| compound | symmetry | theory | result | expt. |
|---|---|---|---|---|
| SnSe | Pnma | Boltzmann equation in r2SCAN+rVV10 | off-diagonal share of the lattice thermal conductivity at room temperature from r2SCAN Boltzmann transport 4.00 %; r2SCAN BTE phonon thermal conductivity κ_ph in the direction of poorest heat conduction at room temperature 0.93 W m-1 K-1; mean relative spectral width of the phonon modes at room temperature from Boltzmann transport theory at the r²SCAN level 1.80 %; mean κ_lat at room temperature obtained by solving the phonon Boltzmann equation with r2SCAN force constants 1.75 W m-1 K-1 | thermal conductivity = 0.74 W/(m K) (polycrystal, 95% dense, 300 K, less the electrons' part, laser flash) |
| HgZnTe2 | I-42d | Boltzmann equation in r2SCAN | off-diagonal share of the lattice thermal conductivity at room temperature from r2SCAN Boltzmann transport 8.02 %; lattice thermal conductivity anisotropy ratio κ_max/κ_min at room temperature (BTE, r2SCAN) 1.10; r2SCAN BTE phonon thermal conductivity κ_ph in the direction of poorest heat conduction at room temperature 1.03 W m-1 K-1; mean relative spectral width of the phonon modes at room temperature from Boltzmann transport theory at the r²SCAN level 4.03 %; mean κ_lat at room temperature obtained by solving the phonon Boltzmann equation with r2SCAN force constants 1.07 W m-1 K-1 | - |
| Ga4SnSb2Te | I-42m | Boltzmann equation in r2SCAN | off-diagonal share of the lattice thermal conductivity at room temperature from r2SCAN Boltzmann transport 0.99 %; lattice thermal conductivity anisotropy ratio κ_max/κ_min at room temperature (BTE, r2SCAN) 1.12; r2SCAN BTE phonon thermal conductivity κ_ph in the direction of poorest heat conduction at room temperature 12.64 W m-1 K-1; mean relative spectral width of the phonon modes at room temperature from Boltzmann transport theory at the r²SCAN level 0.71 %; Tr(κ_L)/3 (r2SCAN, T = 300 K) 13.66 W m-1 K-1 | - |
| Mg2Ge3O8 | C2/m | Boltzmann equation in r2SCAN | off-diagonal share of the lattice thermal conductivity at room temperature from r2SCAN Boltzmann transport 2.52 %; lattice thermal conductivity anisotropy ratio κ_max/κ_min at room temperature (BTE, r2SCAN) 1.72; r2SCAN BTE phonon thermal conductivity κ_ph in the direction of poorest heat conduction at room temperature 14.27 W m-1 K-1; r2SCAN average phonon linewidth-to-frequency ratio at room temperature 1.4 %; mean κ_lat at room temperature obtained by solving the phonon Boltzmann equation with r2SCAN force constants 19.14 W m-1 K-1 | - |
| Mg2ScCr3S8 | R-3m | Boltzmann equation in r2SCAN+rVV10 | off-diagonal share of the lattice thermal conductivity at room temperature from r2SCAN Boltzmann transport 1.94 %; mean relative spectral width of the phonon modes at room temperature from Boltzmann transport theory at the r²SCAN level 0.67 % | - |
| MgBe2Te3 | Cc | Boltzmann equation in r2SCAN | off-diagonal share of the lattice thermal conductivity at room temperature from r2SCAN Boltzmann transport 0.78 %; lattice thermal conductivity anisotropy ratio κ_max/κ_min at room temperature (BTE, r2SCAN) 1.08; κ_lat along the lowest-conductivity axis (T = 300 K, r²SCAN) 14.9 W m-1 K-1; mean relative spectral width of the phonon modes at room temperature from Boltzmann transport theory at the r²SCAN level 0.57 %; mean κ_lat at room temperature obtained by solving the phonon Boltzmann equation with r2SCAN force constants 15.50 W m-1 K-1 | - |
| Ag2MgSiSeS3 | Cm | Boltzmann equation in r2SCAN | off-diagonal share of the lattice thermal conductivity at room temperature from r2SCAN Boltzmann transport 19.14 %; lattice thermal conductivity anisotropy ratio κ_max/κ_min at room temperature (BTE, r2SCAN) 1.68; r2SCAN BTE phonon thermal conductivity κ_ph in the direction of poorest heat conduction at room temperature 0.68 W m-1 K-1; mean relative spectral width of the phonon modes at room temperature from Boltzmann transport theory at the r²SCAN level 5.41 %; Tr(κ_L)/3 (r2SCAN, T = 300 K) 0.884 W m-1 K-1 | - |
| wurtz-stannite Cu2CdSiSe4 | - | Boltzmann equation in r2SCAN+rVV10 | off-diagonal share of the lattice thermal conductivity at room temperature from r2SCAN Boltzmann transport 4.31 %; lattice thermal conductivity anisotropy ratio κ_max/κ_min at room temperature (BTE, r2SCAN) 1.46; r2SCAN BTE phonon thermal conductivity κ_ph in the direction of poorest heat conduction at room temperature 2.14 W m-1 K-1; mean relative spectral width of the phonon modes at room temperature from Boltzmann transport theory at the r²SCAN level 3.15 %; mean κ_lat at room temperature obtained by solving the phonon Boltzmann equation with r2SCAN force constants 2.77 W m-1 K-1 | - |
| Ag2BeGeSe4 | I-4 | Boltzmann equation in r2SCAN | off-diagonal share of the lattice thermal conductivity at room temperature from r2SCAN Boltzmann transport 15.97 %; lattice thermal conductivity anisotropy ratio κ_max/κ_min at room temperature (BTE, r2SCAN) 1.35; r2SCAN BTE phonon thermal conductivity κ_ph in the direction of poorest heat conduction at room temperature 0.65 W m-1 K-1; mean relative spectral width of the phonon modes at room temperature from Boltzmann transport theory at the r²SCAN level 4.71 %; mean κ_lat at room temperature obtained by solving the phonon Boltzmann equation with r2SCAN force constants 0.80 W m-1 K-1 | - |
| ThNCl | P4/nmm | Boltzmann equation in r2SCAN | off-diagonal share of the lattice thermal conductivity at room temperature from r2SCAN Boltzmann transport 1.71 %; lattice thermal conductivity anisotropy ratio κ_max/κ_min at room temperature (BTE, r2SCAN) 6.04; r2SCAN BTE phonon thermal conductivity κ_ph in the direction of poorest heat conduction at room temperature 1.82 W m-1 K-1; mean relative spectral width of the phonon modes at room temperature from Boltzmann transport theory at the r²SCAN level 1.63 %; Tr(κ_L)/3 (r2SCAN, T = 300 K) 7.95 W m-1 K-1 | - |
| LaBiO4 | C2/c | Boltzmann equation in r2SCAN | off-diagonal share of the lattice thermal conductivity at room temperature from r2SCAN Boltzmann transport 7.09 %; lattice thermal conductivity anisotropy ratio κ_max/κ_min at room temperature (BTE, r2SCAN) 1.47; r2SCAN BTE phonon thermal conductivity κ_ph in the direction of poorest heat conduction at room temperature 3.72 W m-1 K-1; mean relative spectral width of the phonon modes at room temperature from Boltzmann transport theory at the r²SCAN level 2.41 %; Tr(κ_L)/3 (r2SCAN, T = 300 K) 4.4 W m-1 K-1 | - |
| SrMg2Sb2 | P-3m1 | Boltzmann equation in r2SCAN+rVV10 | off-diagonal share of the lattice thermal conductivity at room temperature from r2SCAN Boltzmann transport 0.86 %; lattice thermal conductivity anisotropy ratio κ_max/κ_min at room temperature (BTE, r2SCAN) 1.06; r2SCAN BTE phonon thermal conductivity κ_ph in the direction of poorest heat conduction at room temperature 7.79 W m-1 K-1; mean relative spectral width of the phonon modes at room temperature from Boltzmann transport theory at the r²SCAN level 0.89 %; mean κ_lat at room temperature obtained by solving the phonon Boltzmann equation with r2SCAN force constants 8.11 W m-1 K-1; r²SCAN+rVV10 κ_l,avg at room temperature and grain size d = 20 nm 2.75 W m-1 K-1 | - |
| Be2SnSiP4 | I-4 | Boltzmann equation in r2SCAN | off-diagonal share of the lattice thermal conductivity at room temperature from r2SCAN Boltzmann transport 0.19 %; lattice thermal conductivity anisotropy ratio κ_max/κ_min at room temperature (BTE, r2SCAN) 1.25; r2SCAN BTE phonon thermal conductivity κ_ph in the direction of poorest heat conduction at room temperature 36.93 W m-1 K-1; mean relative spectral width of the phonon modes at room temperature from Boltzmann transport theory at the r²SCAN level 0.31 %; Tr(κ_L)/3 (r2SCAN, T = 300 K) 43.1 W m-1 K-1 | - |
| chalcopyrite CuBS2 | - | Boltzmann equation in r2SCAN | off-diagonal share of the lattice thermal conductivity at room temperature from r2SCAN Boltzmann transport 1.93 %; lattice thermal conductivity anisotropy ratio κ_max/κ_min at room temperature (BTE, r2SCAN) 1.16; r2SCAN BTE phonon thermal conductivity κ_ph in the direction of poorest heat conduction at room temperature 10.99 W m-1 K-1; mean relative spectral width of the phonon modes at room temperature from Boltzmann transport theory at the r²SCAN level 1.60 %; Tr(κ_L)/3 (r2SCAN, T = 300 K) 11.6 W m-1 K-1 | - |
| Ca2BN | C2/m | Boltzmann equation in r2SCAN+rVV10 | off-diagonal share of the lattice thermal conductivity at room temperature from r2SCAN Boltzmann transport 0.93 %; mean relative spectral width of the phonon modes at room temperature from Boltzmann transport theory at the r²SCAN level 1.23 % | - |